DFT results

| crystal | symmetry | case | functional | remark | result | observed |
|---|---|---|---|---|---|---|
| MoSeS | P$\bar{3}$m1 | nickel atom occupying a molybdenum lattice site (NiMo), in the growth regime where the defect forms most readily | r²SCAN+rVV10 with HSE06 band edges | further charges may be stable | formation energy in the +2 charge state with the Fermi level at the valence band maximum 3.19 eV; formation energy in the +1 charge state with the Fermi level at the valence band maximum 2.62 eV; formation energy in the 0 charge state with the Fermi level at the valence band maximum 2.67 eV; formation energy in the -1 charge state with the Fermi level at the valence band maximum 3.20 eV; formation energy in the -2 charge state with the Fermi level at the valence band maximum 4.21 eV; formation energy in the -3 charge state with the Fermi level at the valence band maximum 5.74 eV | - |
| BaLaAu$_2$Sn$_2$ | C2/m | - | WC | - | density of electronic states g(E) within roughly 0.4 eV on either side of the Fermi level 0.432 states/eV per atom | - |
| CsNaMoO$_4$·2H$_2$O | P2$_1$2$_1$2$_1$ | - | DFT-r2SCAN | - | Cs 5p orbital occupancy per atom 6.0; VBM-referenced center of mass of the occupied Cs 5p partial DOS -5.52 eV; Mo 4d orbital occupancy per atom 3.5; VBM-referenced center of mass of the occupied Mo 4d partial DOS -2.83 eV; O 2p orbital occupancy per atom 4.9; VBM-referenced center of mass of the occupied O 2p partial DOS -1.65 eV | - |
| TaRhPt4 | C2/m | - | DFT-r2SCAN | - | elastic stiffness C44 107 GPa; elastic stiffness C55 96.3 GPa; elastic stiffness C66 110 GPa; elastic stiffness C15 27.4 GPa; elastic stiffness C25 -36.9 GPa; elastic stiffness C35 0.9 GPa | - |
| Mg2TaN3 | C2/m | Mg vacancy, site 2d at 0 0.5 0.5, in the growth that favours it most | r²SCAN with HSE06 band edges | - | formation energy in the +4 charge state with the Fermi level at the valence band maximum 2.14 eV; formation energy in the -2 charge state with the Fermi level at the valence band maximum 5.09 eV | - |
| ordered LaGe$_{1.5}$Si$_{0.5}$ | Pmm2 | - | DFT-r2SCAN | - | La 5d orbital occupancy per atom 2.1; barycentre of the filled part of the La 5d band referenced to the Fermi energy -2.43 eV; La 4f orbital occupancy per atom 0.2; barycentre of the filled part of the La 4f band referenced to the Fermi energy -1.41 eV; Ge 4s orbital occupancy per atom 1.4; barycentre of the filled part of the Ge 4s band referenced to the Fermi energy -8.70 eV | - |
| Ag2SnTe2S | Cmc21 | - | r²SCAN+rVV10 | - | V$_{zz}$ at the S nucleus -10.7 ×10²¹ V/m²; η of the EFG at S 0.82; S quadrupolar coupling constant C$_Q$ (absolute value) 17.9 MHz; maximum sulfur nuclear quadrupole resonance (NQR) frequency 9.90 MHz | - |
| KNaSO$_4$ | P$\bar{3}$m1 | - | DFT-HSE06 | - | calculated direct gap E$_g$^dir 7.29 eV; calculated E$_g$^SOC 7.19 eV | - |
| Ti$_{18.6}$Si$_{9.4}$Ta$_{4.6}$O$_{67.4}$ glass | - | - | r²SCAN+rVV10 | a learned potential made the glass | material density 3.944 g/cc; Young's modulus (Y) 83.948 GPa; average cation CN 4.893; mean bond length 1.840 Å; formation energy per atom -3.130 eV per atom | - |
| Sb$_3$AlNAs$_3$ | Cm | constrained to the In$_3$AlNAs$_3$ lattice | MACE-MPA-0 (machine-learned potential) | - | lowest optical phonon frequency at Γ (imaginary shown as negative) -26.27 1/cm | - |
| SiB$_3$ | Imma | silicon vacancy defect (VSi), 8h site at (0, 0.15, 0.0), under the most favorable growth conditions for the defect | r²SCAN with HSE06 band edges | further charges may be stable | formation energy in the +2 charge state with the Fermi level at the valence band maximum 3.23 eV; formation energy in the +1 charge state with the Fermi level at the valence band maximum 2.88 eV; formation energy in the 0 charge state with the Fermi level at the valence band maximum 2.86 eV; formation energy in the -1 charge state with the Fermi level at the valence band maximum 4.37 eV; formation energy in the -2 charge state with the Fermi level at the valence band maximum 6.80 eV | - |
| Ag$_2$CdHfSe$_2$Te$_2$ | Fmm2 | - | PBE0 | - | volume 30.9 Å³ per atom | - |
| ordered GeSe$_{0.5}$Te$_{0.5}$ | R3m | neutral tellurium vacancy defect (VTe), vs. pure elements, 28 atoms/cell | DFT-r2SCAN | doubtful: it includes the strain energy of another functional's geometry | formation energy 2.50 eV | - |
| Rb$_3$Ag$_2$PbCl$_9$ | P$\bar{3}$m1 | - | r²SCAN+rVV10 | - | ħω_p 1.83 eV; rms electron group velocity at E$_F$ 3.31 ×10⁵ m/s; resistivity–mean free path product (ρλ) 50.6 ×10⁻¹⁶ Ω m²; lowest Drude plasma frequency 1.59 eV; largest intraband plasma frequency 1.94 eV; resistivity × MFP along the best axis 46.2 ×10⁻¹⁶ Ω m² | - |
| MgNiPd$_6$ | P4/mmm | - | DFT-r2SCAN | - | Ni 3d orbital occupancy per atom 8.7; barycentre of the filled part of the Ni 3d band referenced to the Fermi energy -2.02 eV; Pd 4d orbital occupancy per atom 9.4; barycentre of the filled part of the Pd 4d band referenced to the Fermi energy -2.74 eV | - |
| 2H-ScCuO2 | P63/mmc | - | r²SCAN+D3(BJ)-ATM | - | total (electronic + ionic) dielectric constant 12.3 | - |
| C$_{10}$H$_{14}$N$_2$O$_2$S | P$\bar{1}$ | - | r²SCAN+rVV10 | - | elastic stiffness C45 1.8 GPa; elastic stiffness C46 0.1 GPa; elastic stiffness C56 0.1 GPa | - |
| La$_2$Ni$_3$AgGa$_4$ | P$\bar{4}$m2 | - | DFT-r2SCAN | - | B$_0$ 101 GPa | - |
| Sr$_2$Ni$_3$PdSb$_4$ | P$\bar{4}$m2 | - | DFT-r2SCAN | - | D(E$_F$) with spin-orbit interaction 0.56 per eV per atom | - |
| ordered KTe$_{0.5}$S$_{1.5}$ | P2$_1$/c | - | r²SCAN+rVV10 | - | avg. Bader charge (K) 0.82 e; avg. Bader charge (Te) 1.19 e; avg. Bader charge (S) -0.94 e | - |
| Bi$_2$OF$_4$ | C2/c | p-type transport | r²SCAN + SOC | - | peak relaxation-time-normalized power factor at room temperature 11 ×10¹⁰ W/(m K² s); peak relaxation-time-normalized power factor at 600 K 16 ×10¹⁰ W/(m K² s); peak relaxation-time-normalized power factor at 900 K 18 ×10¹⁰ W/(m K² s) | - |
| Sr2Ir4Ge3Sb | P-4m2 | - | DFT-r2SCAN | - | B$_0$ 133 GPa | - |
| InSbF$_6$ | C2/m | -3% uniaxial deformation along [100] | PET-MAD-S 1.6 (machine-learned potential) | - | ΔE vs. the undeformed cell 0.986 meV per atom; uniaxial tensile stress (negative in compression) -0.615 GPa | - |
| AcZn$_2$PN$_4$ | I$\bar{4}$2m | +2.25% (100) biaxial strain | DFT-PBEsol | - | volume 12.6 Å³ per atom | - |
| TiS$_2$ | Pnma | - | r²SCAN+rVV10 | - | calculated direct gap E$_g$^dir 0.44 eV | - |
| K2BiNbO6 | Fm-3m | - | DFT-HSE06 | - | net spin moment 0.00 μB per atom | - |
| hcp Tc | P63/mmc | - | r²SCAN+rVV10 | - | volume 14.1 Å³ per atom | volume 14.30 Å³/atom (diffraction) |
| Gd2Cu2Tl | Cmmm | - | DFT-r2SCAN | - | avg. Bader charge (Gd) 1.43 e; avg. Bader charge (Cu) -0.87 e; avg. Bader charge (Tl) -1.11 e | - |
| Ca3ZnN2O | P4/mmm | - | DFT-PBEsol | doubtful | mean high-frequency relative permittivity 5.645; static refractive index n(0) averaged over directions 2.376 | - |
| MgZn$_2$S$_3$ | Cmc2$_1$ | (110) surface, MgZnS$_2$-terminated, with MgZnS$_2$ beneath, from the bulk band edges | DFT-r2SCAN | - | valence band maximum below the vacuum level 6.36 eV | - |
| Sr$_3$ZrF$_{10}$ | Cmcm | - | DFT-r2SCAN | - | D$_{calc}$ 4.67 g/cc | - |
| SiP | P$\bar{3}$m1 | - | DFT-r2SCAN | - | E$_g$ (r2SCAN, no SOC) 0.71 eV | SiP (Cmc21): band gap 1.71 eV |